At the HSE06 hybrid DFT level, LaMnPoO<sub>6</sub> (C2/c, No. 15) shows a calculated energy gap of 2.03 eV.
At the r2SCAN meta-GGA level, CrSn<sub>2</sub>Se<sub>4</sub> (Pbam, No. 55) shows a Cr-site V<sub>zz</sub> of 0.96 ×10²¹ V/m², a quadrupole asymmetry parameter for chromium of 0.68, a magnitude of the Cr quadrupole coupling constant of 3.50 MHz, a position of the highest-frequency peak in the chromium NQR spectrum of 1.88 MHz, a Sn-site V<sub>zz</sub> of -6.71 ×10²¹ V/m² and a quadrupole asymmetry parameter for tin of 0.17.
At the r2SCAN+rVV10 level, La<sub>6</sub>RhTe<sub>2</sub> (P-62m, No. 189) shows a mean La Bader volume of 28.2 Å^3, a mean Rh Bader volume of 29.3 Å^3 and a mean Te Bader volume of 37.1 Å^3.
At the r2SCAN with HSE06 band edges level, P<sub>Se</sub> in Na<sub>2</sub>Se<sub>3</sub> (Pnma, No. 62) (4c position, (x, y, z) = (0.38, 0.25, 0.2)) shows a charge-state transition level (0/1+) referenced to the VBM of 0.25 eV, a charge-state transition level (0/1+) under the CBM of 1.14 eV, a charge-state transition level (1-/0) referenced to the VBM of 1.25 eV and a charge-state transition level (1-/0) under the CBM of 0.15 eV.
At the r2SCAN+rVV10 shifted to the HSE06 gap level, Ca<sub>3</sub>SbTe (Cmce, No. 64) shows a calculated blueshift of the absorption onset from the bandgap of 0.35 eV, a direct absorption onset at α = 10 μm⁻¹ of 1.19 eV, an absorption coefficient at 589 nm from direct transitions of 8.4 per μm and a η<sub>max</sub> of an ideal 0.5 μm thick solar cell (direct transitions only) of 14.2 %.
According to r2SCAN meta-GGA, K<sub>3</sub>VO<sub>3</sub>S (P2<sub>1</sub>/m, No. 11) has a maximum polar LO phonon wavenumber of 926 1/cm.
At the r2SCAN+rVV10 with HSE06 band edges level, Cmcm LaRh(010) deposited on C2/m BiS<sub>2</sub>(10-1) (remark: this method failed a lab check: a barrier's change between two metals on one substrate) shows a barrier height Φ<sub>Bn</sub> of 0.0801 eV and a barrier height Φ<sub>Bp</sub> of 1.35 eV.
According to DFT (PBEsol), Au<sub>2</sub>GaSb (R-3m, No. 166) has a calculated energy gap of 0.00 eV.
At the PET-MAD-S 1.6 (machine-learned potential) level, SnC9Si2 (P-4m2) (+3.6% uniaxial strain along [110]) shows an E(ε) − E(0) of 13.48 meV/atom and a uniaxial stress σ (positive in tension) of 14.45 GPa.
According to r2SCAN meta-GGA, HfVZn<sub>4</sub> (F-43m, No. 216) has a V spin moment magnitude (with SOC) of 2.47 Bohr magnetons and a total spin magnetic moment with spin-orbit coupling of 2.80 μB per formula unit.
According to PBEsol with spin–orbit coupling, La2NiPt3Si4 (P-4m2) has a ħω_p of 3.9 eV, a Fermi velocity v<sub>F</sub> (rms) of 0.41 ×10⁶ m/s, a DOS at E<sub>F</sub> summed over both spin channels of 0.62 per eV per atom, a total e–ph coupling constant of 0.72, a λ<sub>tr</sub> of 0.78 and a phonon energy ħω where cumulative λ<sub>tr</sub>(ω) reaches λ<sub>tr</sub>/2 of 11 meV.
According to r2SCAN with HSE06 band edges, O<sub>P</sub> in Ba<sub>3</sub>(BO<sub>3</sub>)P (P6<sub>3</sub>/mmc, No. 194) (at the chemical potential limit most favorable to the defect) has a defect formation energy at the valence band maximum (q = 0) of 1.62 eV and a defect formation energy at the valence band maximum (q = -1) of 3.61 eV.
According to r2SCAN+rVV10, orthorhombic S3SrTe (Pna2_1) (at 300 K) has an a-axis κ<sub>ph</sub> within one 100 nm crystallite of 0.63 W m-1 K-1, a b-axis κ<sub>ph</sub> within one 100 nm crystallite of 0.50 W m-1 K-1 and a single-grain lattice thermal conductivity κ<sub>l</sub> (c axis, 100 nm grain) of 0.55 W m-1 K-1.
At the r2SCAN+rVV10 with HSE06 band edges level, Pnma Sb<sub>2</sub>S<sub>3</sub>(100)/Pnma Bi<sub>2</sub>S<sub>3</sub>(100) shows a valence-band edge of Sb<sub>2</sub>S<sub>3</sub> above that of Bi<sub>2</sub>S<sub>3</sub> of 0.324 eV.
At the HSE06 hybrid DFT level, SbAs (R-3m, No. 166) shows a calculated energy gap of 0.00 eV. Experimentally, SbAs (R3m) has a band gap of 0 eV (metallic, no gap).
At the r2SCAN+rVV10 level, BaRuP (P4/nmm, No. 129) shows an elastic shear modulus of 20.5 GPa, a Young modulus of 52.9 GPa, a Poisson ratio (ν) of 0.29, a ρ of 5.54 g cm⁻³, a bulk modulus B of 34.0 GPa and a universal anisotropic index of 15.